* CuPdP2O7 in #15: DFT-r2SCAN vibrational entropy at 50 K 14 J/(mol K), vibrational entropy at 100 K 50 J/(mol K), vibrational entropy at 200 K 121 J/(mol K), vibrational entropy at 298 K 185 J/(mol K), vibrational entropy at 600 K 331 J/(mol K), vibrational entropy at 1000 K 459 J/(mol K)
* rocksalt KBr: r2SCAN+rVV10 vibrational entropy at 50 K 17.4 J/(mol K), vibrational entropy at 100 K 42.2 J/(mol K), vibrational entropy at 200 K 73.6 J/(mol K), vibrational entropy at 298 K 93.0 J/(mol K), vibrational entropy at 600 K 127.4 J/(mol K), vibrational entropy at 1000 K 152.8 J/(mol K) [measured: standard entropy = 96.41 J/(mol K) (B1, 298 K)]
* CaNiGe2 in #63: DFT-r2SCAN vibrational entropy at 50 K 11.6 J/(mol K), vibrational entropy at 100 K 42.4 J/(mol K), vibrational entropy at 200 K 96.0 J/(mol K), vibrational entropy at 298 K 132.4 J/(mol K), vibrational entropy at 600 K 200.0 J/(mol K), vibrational entropy at 1000 K 250.4 J/(mol K)
* mullite-type Al5O6(BO3): DFT-r2SCAN vibrational entropy at 50 K 4 J/(mol K), vibrational entropy at 100 K 26 J/(mol K), vibrational entropy at 200 K 98 J/(mol K), vibrational entropy at 298 K 174 J/(mol K), vibrational entropy at 600 K 368 J/(mol K), vibrational entropy at 1000 K 540 J/(mol K)
* gudmundite (FeSbS): DFT-r2SCAN vibrational entropy at 50 K 3.6 J/(mol K), vibrational entropy at 100 K 17.4 J/(mol K), vibrational entropy at 200 K 48.6 J/(mol K), vibrational entropy at 298 K 73.2 J/(mol K), vibrational entropy at 600 K 121.8 J/(mol K), vibrational entropy at 1000 K 159.3 J/(mol K)
* C5H6O4 in #2: r2SCAN+rVV10 vibrational entropy at 50 K 21 J/(mol K), vibrational entropy at 100 K 57 J/(mol K), vibrational entropy at 200 K 120 J/(mol K), vibrational entropy at 298 K 171 J/(mol K), vibrational entropy at 600 K 303 J/(mol K), vibrational entropy at 1000 K 440 J/(mol K)
* SrF2 in #189: DFT-r2SCAN vibrational entropy at 50 K 6.0 J/(mol K), vibrational entropy at 100 K 23.7 J/(mol K), vibrational entropy at 200 K 58.8 J/(mol K), vibrational entropy at 298 K 84.6 J/(mol K), vibrational entropy at 600 K 134.1 J/(mol K), vibrational entropy at 1000 K 171.6 J/(mol K) [measured: SrF2 (Fm-3m): standard entropy = 82.1 J/(mol K) (298 K)]
* C8H10O8P2U in #14: r2SCAN+rVV10 vibrational entropy at 50 K 38 J/(mol K), vibrational entropy at 100 K 107 J/(mol K), vibrational entropy at 200 K 232 J/(mol K), vibrational entropy at 298 K 342 J/(mol K), vibrational entropy at 600 K 626 J/(mol K), vibrational entropy at 1000 K 905 J/(mol K)
* Pd in Fm-3m: DFT-r2SCAN vibrational entropy at 50 K 3.8 J/(mol K), vibrational entropy at 100 K 13.1 J/(mol K), vibrational entropy at 200 K 27.4 J/(mol K), vibrational entropy at 298 K 36.8 J/(mol K), vibrational entropy at 600 K 53.8 J/(mol K), vibrational entropy at 1000 K 66.5 J/(mol K) [measured: standard entropy = 37.6 J/(mol K) (298.15 K, evaluated compilation)]
* alunite (KAl3(SO4)2(OH)6): DFT-r2SCAN vibrational entropy at 50 K 13 J/(mol K), vibrational entropy at 100 K 60 J/(mol K), vibrational entropy at 200 K 187 J/(mol K), vibrational entropy at 298 K 312 J/(mol K), vibrational entropy at 600 K 619 J/(mol K), vibrational entropy at 1000 K 894 J/(mol K) [measured: standard entropy = 328.02 J/(mol K) (298.15 K)]
* DyCu4Al8 in I4/mmm: DFT-r2SCAN vibrational entropy at 50 K 21 J/(mol K), vibrational entropy at 100 K 94 J/(mol K), vibrational entropy at 200 K 243 J/(mol K), vibrational entropy at 298 K 355 J/(mol K), vibrational entropy at 600 K 569 J/(mol K), vibrational entropy at 1000 K 732 J/(mol K)
* rutile MnO2: r2SCAN+U vibrational entropy at 50 K 0.6 J/(mol K), vibrational entropy at 100 K 5.1 J/(mol K), vibrational entropy at 200 K 21.9 J/(mol K), vibrational entropy at 298 K 39.3 J/(mol K), vibrational entropy at 600 K 81.6 J/(mol K), vibrational entropy at 1000 K 117.3 J/(mol K) [measured: standard entropy = 53 J/(mol K) (pyrolusite, 298 K)]
* SbBO4 in I41/amd: DFT-r2SCAN vibrational entropy at 50 K 1.8 J/(mol K), vibrational entropy at 100 K 11.4 J/(mol K), vibrational entropy at 200 K 40.8 J/(mol K), vibrational entropy at 298 K 71.4 J/(mol K), vibrational entropy at 600 K 149.4 J/(mol K), vibrational entropy at 1000 K 218.4 J/(mol K)
* InVF4 in #15: r2SCAN+U vibrational entropy at 50 K 24.0 J/(mol K), vibrational entropy at 100 K 61.8 J/(mol K), vibrational entropy at 200 K 126.6 J/(mol K), vibrational entropy at 298 K 175.2 J/(mol K), vibrational entropy at 600 K 271.2 J/(mol K), vibrational entropy at 1000 K 346.2 J/(mol K)
* KCuF3 in #127: DFT-r2SCAN vibrational entropy at 50 K 11.5 J/(mol K), vibrational entropy at 100 K 44.0 J/(mol K), vibrational entropy at 200 K 102.0 J/(mol K), vibrational entropy at 298 K 144.0 J/(mol K), vibrational entropy at 600 K 226.0 J/(mol K), vibrational entropy at 1000 K 288.5 J/(mol K)
* Sc3ZrN4 in #65: DFT-r2SCAN vibrational entropy at 50 K 2.4 J/(mol K), vibrational entropy at 100 K 16.8 J/(mol K), vibrational entropy at 200 K 70.4 J/(mol K), vibrational entropy at 298 K 123.2 J/(mol K), vibrational entropy at 600 K 242.4 J/(mol K), vibrational entropy at 1000 K 340.0 J/(mol K)
* BaSn2Te3 in #164: r2SCAN+rVV10 vibrational entropy at 50 K 69.0 J/(mol K), vibrational entropy at 100 K 151.8 J/(mol K), vibrational entropy at 200 K 249.6 J/(mol K), vibrational entropy at 298 K 308.4 J/(mol K), vibrational entropy at 600 K 412.2 J/(mol K), vibrational entropy at 1000 K 488.4 J/(mol K)
* alpha-Rb2Te in #62: r2SCAN+rVV10 vibrational entropy at 50 K 44.7 J/(mol K), vibrational entropy at 100 K 88.5 J/(mol K), vibrational entropy at 200 K 138.0 J/(mol K), vibrational entropy at 298 K 167.4 J/(mol K), vibrational entropy at 600 K 219.6 J/(mol K), vibrational entropy at 1000 K 257.7 J/(mol K)
* Ca2BN2Cl in Pnma: DFT-r2SCAN vibrational entropy at 50 K 7.2 J/(mol K), vibrational entropy at 100 K 33.0 J/(mol K), vibrational entropy at 200 K 86.4 J/(mol K), vibrational entropy at 298 K 129.0 J/(mol K), vibrational entropy at 600 K 216.6 J/(mol K), vibrational entropy at 1000 K 287.4 J/(mol K)
* LiGdCl4 in #88: DFT-r2SCAN vibrational entropy at 50 K 24.0 J/(mol K), vibrational entropy at 100 K 70.8 J/(mol K), vibrational entropy at 200 K 148.2 J/(mol K), vibrational entropy at 298 K 201.6 J/(mol K), vibrational entropy at 600 K 302.4 J/(mol K), vibrational entropy at 1000 K 378.0 J/(mol K)
* CdAl4As4Se in #160: DFT-r2SCAN vibrational entropy at 50 K 37 J/(mol K), vibrational entropy at 100 K 102 J/(mol K), vibrational entropy at 200 K 216 J/(mol K), vibrational entropy at 298 K 301 J/(mol K), vibrational entropy at 600 K 465 J/(mol K), vibrational entropy at 1000 K 591 J/(mol K)
* BeCN2 in I-4m2: DFT-r2SCAN vibrational entropy at 50 K 1.2 J/(mol K), vibrational entropy at 100 K 5.6 J/(mol K), vibrational entropy at 200 K 21.6 J/(mol K), vibrational entropy at 298 K 39.6 J/(mol K), vibrational entropy at 600 K 86.0 J/(mol K), vibrational entropy at 1000 K 128.8 J/(mol K)
* Ca2ZrS4 in Pbam: DFT-r2SCAN vibrational entropy at 50 K 17.5 J/(mol K), vibrational entropy at 100 K 60.9 J/(mol K), vibrational entropy at 200 K 144.9 J/(mol K), vibrational entropy at 298 K 205.8 J/(mol K), vibrational entropy at 600 K 322.7 J/(mol K), vibrational entropy at 1000 K 410.2 J/(mol K)
* SrSbO2F in #11: DFT-r2SCAN vibrational entropy at 50 K 15.5 J/(mol K), vibrational entropy at 100 K 44.0 J/(mol K), vibrational entropy at 200 K 96.0 J/(mol K), vibrational entropy at 298 K 135.5 J/(mol K), vibrational entropy at 600 K 214.5 J/(mol K), vibrational entropy at 1000 K 276.5 J/(mol K)
* GaAl2N3 in #9: DFT-r2SCAN vibrational entropy at 50 K 1.8 J/(mol K), vibrational entropy at 100 K 10.2 J/(mol K), vibrational entropy at 200 K 39.6 J/(mol K), vibrational entropy at 298 K 71.4 J/(mol K), vibrational entropy at 600 K 151.8 J/(mol K), vibrational entropy at 1000 K 222.0 J/(mol K)
* TiPN3 in #38: DFT-r2SCAN vibrational entropy at 50 K 2.5 J/(mol K), vibrational entropy at 100 K 11.0 J/(mol K), vibrational entropy at 200 K 36.5 J/(mol K), vibrational entropy at 298 K 63.0 J/(mol K), vibrational entropy at 600 K 128.0 J/(mol K), vibrational entropy at 1000 K 185.5 J/(mol K)
* Sr4Ir6O19 in #197: DFT-r2SCAN vibrational entropy at 50 K 55 J/(mol K), vibrational entropy at 100 K 177 J/(mol K), vibrational entropy at 200 K 418 J/(mol K), vibrational entropy at 298 K 621 J/(mol K), vibrational entropy at 600 K 1056 J/(mol K), vibrational entropy at 1000 K 1409 J/(mol K)
* Bi2AlCrO6 in #146: r2SCAN+U vibrational entropy at 50 K 19 J/(mol K), vibrational entropy at 100 K 57 J/(mol K), vibrational entropy at 200 K 137 J/(mol K), vibrational entropy at 298 K 207 J/(mol K), vibrational entropy at 600 K 359 J/(mol K), vibrational entropy at 1000 K 481 J/(mol K)
* K4OBr2 in I4/mmm: r2SCAN+rVV10 vibrational entropy at 50 K 63.0 J/(mol K), vibrational entropy at 100 K 142.1 J/(mol K), vibrational entropy at 200 K 244.3 J/(mol K), vibrational entropy at 298 K 310.1 J/(mol K), vibrational entropy at 600 K 429.1 J/(mol K), vibrational entropy at 1000 K 518.0 J/(mol K)
* MnIn2Zr2S6 in C2/m: DFT-r2SCAN vibrational entropy at 50 K 73 J/(mol K), vibrational entropy at 100 K 165 J/(mol K), vibrational entropy at 200 K 309 J/(mol K), vibrational entropy at 298 K 408 J/(mol K), vibrational entropy at 600 K 593 J/(mol K), vibrational entropy at 1000 K 732 J/(mol K)
* LaZnAl11O19 in P63mc: DFT-r2SCAN vibrational entropy at 50 K 10 J/(mol K), vibrational entropy at 100 K 58 J/(mol K), vibrational entropy at 200 K 214 J/(mol K), vibrational entropy at 298 K 394 J/(mol K), vibrational entropy at 600 K 832 J/(mol K), vibrational entropy at 1000 K 1210 J/(mol K)
* GaSnON in #29: r2SCAN+rVV10 vibrational entropy at 50 K 7.6 J/(mol K), vibrational entropy at 100 K 25.6 J/(mol K), vibrational entropy at 200 K 59.6 J/(mol K), vibrational entropy at 298 K 87.6 J/(mol K), vibrational entropy at 600 K 147.6 J/(mol K), vibrational entropy at 1000 K 196.4 J/(mol K)